DFT results

crystal  symmetry  case  functional  remark  result  measured
InMgS4Sc(0 0 1) slab  P2/c, no. 13  -  r²SCAN+rVV10  -  valence band maximum below the vacuum level 6.08 eV  -
ordered NiTe1.5Se0.5  C2/m, no. 12  -  r²SCAN+rVV10  -  CIE 1976 lightness 86; CIELAB a* -4; b* coordinate in CIELAB colour space 9; CIELAB chroma 9  -
V7Tc7Ni3Al4B14  Amm2  -  r²SCAN  -  K_0 263 GPa  -
C12H11Cl3CoN6  P-1  -  PBEsol+SOC  -  maximum local spin moment 2.407 Bohr magnetons; maximum absolute site-resolved orbital moment m_orb 0.165 Bohr magnetons  -
CdN2Si  I-42d, no. 122  at 15 gigapascals  r²SCAN  -  lowest optical phonon frequency at Γ (imaginary shown as negative) 135.2 cm^-1; average ε_∞ 5.186; long-wavelength refractive index n_∞ averaged over polarisation directions 2.277; birefringence (n_e − n_o) -0.058  -
C18H18O4S2  C2  -  r²SCAN+rVV10  -  electron band mass 3.10 mₑ  -
WS2  P63/mmc  -  HSE06+D3  -  volume 16.8 Å^3/atom  volume 17.68 Å³/atom (diffraction)
ScGeSbO6  P42nm  Cr on Sc's site  r²SCAN with HSE06 band edges  further charges may be stable; Its formation energy is below zero at every Fermi level, so either the crystal takes up this defect in bulk, or a competing phase that would limit it isn't listed  trap level E_t − E_v (+2/+1) 0.50 eV; trap depth E_c − E_t (+2/+1) 3.29 eV; trap level E_t − E_v (+1/0) 1.36 eV; trap depth E_c − E_t (+1/0) 2.43 eV  -